| crystal | symmetry | case | method | remark | result | measured |
|---|---|---|---|---|---|---|
| cesium lithium manganese iodide Cs$_{2}$LiMnI$_{6}$ | P$\bar{3}$m1 | - | BEEF-vdW | - | density of states within about 0.2 eV of the Fermi level 0.345 states/eV per atom; spin polarisation near the Fermi level 99.56 %; largest spin moment on one atom 3.989 μB | - |
| ordered Sn$_{0.2}$Ge$_{0.8}$Se$_{0.8}$Te$_{0.2}$ | R3m | - | PBEsol | without LO-TO splitting | highest zone-center phonon 188 cm-1 | - |
| scandium cobalt arsenide Sc$_{2}$CoAs | Amm2 | (010) biaxial strain, ε = +2.4% | MACE-MPA-0 (machine-learned potential) | - | energy relative to the unstrained cell 10.25 meV/atom; mean in-plane stress, positive in tension 3.850 GPa | - |
| LaMo6S8 | R-3 | - | r²SCAN | - | mean Bader basin volume (La) 21.3 Å³; mean Bader basin volume (Mo) 13.3 Å³; mean Bader basin volume (S) 22.6 Å³ | - |
| Ba$_{2}$RhTeO$_{6}$ | R$\bar{3}$m | holes in the valence band | r2SCAN + SOC | The undoped crystal's own electrons and holes change the coefficient by 10 μV/K or more up to 10¹⁸ per cm³ at 900 K, and the second set's often at heavier doping and lower temperature too. Those values hang on the gap, and on giving electrons and holes the same relaxation time. r2SCAN usually makes a gap too narrow. HSE06 gives these bands a gap of 1.47 eV | Seebeck coefficient at 600 K (doping 1e+18 per cm³) 500 μV/K; Seebeck coefficient at 600 K (doping 1e+19 per cm³) 306 μV/K; Seebeck coefficient at 600 K (doping 1e+20 per cm³) 128 μV/K | - |
| Sr3FeSbO7 | I4mm | - | r2SCAN+U | - | energy above hull 36 meV/atom; density 5.58 g/cm³; formation energy with spin-orbit coupling -2.535 eV/atom | - |
| NiSbSe$_{4}$ | P2/m | - | r2SCAN+rVV10 | - | log moment slope with log volume 2.09; hydrostatic bulk modulus 32.4 GPa | - |
| Ta-Ni-Al compound Ta$_{2}$NiAl$_{3}$ | R$\bar{3}$m | - | PET-OMat-S (machine-learned potential) | - | lowest optical phonon at the zone centre (negative if imaginary) 109.6 cm⁻¹ | - |
| D019 MoIr$_{3}$ | - | In-for-Mo substitution, 1 out of 6 | PBEsol | - | substitution energy 1.3 eV | - |
| Cs$_{6}$Dy$_{21}$S$_{34}$Cl | C2/m | - | r2SCAN+rVV10 | - | electron effective mass 0.63 m_e | - |
| strontium aluminum antimonide SrAl$_{2}$Sb$_{2}$ | R$\bar{3}$m | holes in the valence band | r2SCAN + SOC | The undoped crystal's own electrons and holes change the coefficient by 10 μV/K or more up to 10¹⁸ per cm³ at 300 K, up to 10¹⁹ at 600 K and up to 10¹⁹ at 900 K, and the second set's often at heavier doping and lower temperature too. Those values, of which some even have their sign reversed, hang on the gap, and on giving electrons and holes the same relaxation time. r2SCAN usually makes a gap too narrow. HSE06 gives these bands a gap of 0.29 eV | Seebeck coefficient at 900 K (doping 1e+18 per cm³) -48 μV/K; Seebeck coefficient at 900 K (doping 1e+20 per cm³) 97 μV/K | - |
| Ba-In-Sn compound Ba$_{2}$In$_{3}$Sn | Pmm2 | - | r²SCAN | - | reflectance (450 nm) 46 %; reflectance (550 nm) 41 %; reflectance (633 nm) 51 %; reflectance (650 nm) 52 % | - |
| cubic BaSnO3 | Pm-3m | at 2 GPa | r²SCAN | doubtful: two programs disagree under PBEsol | calculated smallest direct gap 2.190 eV | BaSnO3 (cubic perovskite, Pm-3m) at ambient pressure: smallest direct gap = 3.1 eV (single crystal, optical transmission) |
| Fe-Pd-Pt compound FePd$_{6}$Pt | P4/mmm | - | r²SCAN | - | magnetisation 0.57 T; spin polarisation at Fermi level -66 % | - |
| yttrium zirconium nitride YZr$_{2}$N$_{3}$ | P4/nmm | spin-orbit: if heavy | r2SCAN with the coupling to phonons | - | Sommerfeld coefficient γ in r2SCAN, with any correction for spin-orbit coupling 6.49 mJ/(mol K²) | - |
| chalcopyrite CuGaS2 | I-42d | - | r²SCAN | - | Frohlich mass (hole) 0.72 m_e; Frohlich mass (electron) 0.18 m_e | - |
| ordered MgS$_{0.5}$Se$_{0.25}$Te$_{0.25}$ | Amm2 | - | HSE06 | - | lattice constant a 4.202 Å; lattice constant b 8.410 Å; lattice constant c 11.81 Å; density 2.926 g/cm³; mean distance to the nearest neighbour 2.522 Å | - |
| MnSc$_{2}$Se$_{2}$S$_{2}$ | Imma | - | r²SCAN | - | volume 23 Å³/atom | - |
| I4/mmm Rb2HgO2(001) on R-3 Y6WO12(11-20) | - | - | r2SCAN+rVV10 | - | work of separation 0.894 J/m²; shortest distance across 2.19 Å; interface dipole -1.58 eV | - |
| orthorhombic perovskite SrZrO$_{3}$ | Pnma | N-for-O substitution, 8d: 0.21, 0.54, 0.71 | HSE06 | further charges may be stable | emission width at 300 K (electron capture at charge 0) 0.68 eV | - |
| strontium cobalt copper germanide SrCoCuGe$_{2}$ | I$\bar{4}$m2 | - | r²SCAN | - | mean Bader charge (Sr) 1.37 e; mean Bader charge (Co) -0.06 e; mean Bader charge (Cu) -0.17 e; mean Bader charge (Ge) -0.57 e | - |
| calcium tin sulfide CaSn$_{2}$S$_{3}$ | P2$_{1}$/m | - | r²SCAN | - | formation energy -1.1 eV/atom | - |
| C$_{11}$H$_{12}$FIN$_{4}$O$_{3}$ | P1 | - | r2SCAN+rVV10 | - | elastic constant (C11) 22.0 GPa; elastic constant (C12) 8.5 GPa; elastic constant (C13) 18.1 GPa; elastic constant (C22) 20.8 GPa; elastic constant (C23) 8.7 GPa; elastic constant (C33) 38.9 GPa | - |
| Sc2CoAl4Si2 | I4/mmm | - | r²SCAN | - | elastic constant (C11) 221 GPa; elastic constant (C12) 48.9 GPa; elastic constant (C13) 52.2 GPa; elastic constant (C33) 237 GPa; elastic constant (C44) 62.3 GPa; elastic constant (C66) 70.1 GPa | - |
| rubidium thallium lanthanum bromide Rb$_{2}$TlLaBr$_{6}$ | P2$_{1}$/c | - | r2SCAN+rVV10 | - | mean Bader basin volume (Rb) 29.5 Å³; mean Bader basin volume (Tl) 32.6 Å³; mean Bader basin volume (La) 21.6 Å³; mean Bader basin volume (Br) 44.4 Å³ | - |
| titanium vanadium fluoride TiV$_{3}$F$_{4}$ | Pm$\bar{3}$m | spin polarization neglected | r²SCAN | - | volume 11 Å³/atom | - |
| V-Co-Pt compound V$_{2}$Co$_{2}$Pt | P4/mbm | - | r²SCAN | metallic, and in good metals electrons carry most of the heat | bulk over shear modulus 2.02; longitudinal sound speed 5.90 km/s; transverse sound speed 3.22 km/s; mean sound speed 3.59 km/s; Debye temperature 464 K; minimum lattice thermal conductivity 1.3 W/(m K) | - |
| strontium chromium tungsten oxide Sr$_{2}$CrWO$_{6}$ | I4/mmm | - | r2SCAN+U | - | electron mass (in the ab plane) 2.3 m_e; electron mass (along c) 1.8 m_e | - |
| potassium yttrium magnesium sulfide KYMgS$_{3}$ | P2$_{1}$/m | - | r2SCAN + SOC | - | valence spin splitting 0.00 meV; valence spin splitting coefficient α 0.00 eV Å; conduction spin splitting 0.00 meV; conduction spin splitting coefficient α 0.00 eV Å | - |
| AgCN$_{4}$H$_{4}$ | P$\bar{1}$ | - | r2SCAN+rVV10 shifted to the HSE06 gap | - | onset of direct absorption at 1 per μm 4.42 eV; calculated onset above band gap 0.33 eV; onset of direct absorption at 10 per μm 4.45 eV; direct absorption at 589 nm 0.00 per μm; efficiency of an ideal solar cell 0.5 μm thick by direct absorption 0.0 % | - |
| Sr-Au-Zn-Sn compound Sr$_{2}$Au$_{4}$Zn$_{3}$Sn | P$\bar{4}$m2 | - | r²SCAN | - | nearest neighbours (Au–Zn) 2.54 Å; nearest neighbours (Au–Sn) 2.74 Å; nearest neighbours (Sr–Au) 3.42 Å | - |
| SrSiB$_{2}$O$_{6}$ | P1 | - | r²SCAN | - | bulk modulus 83 GPa | - |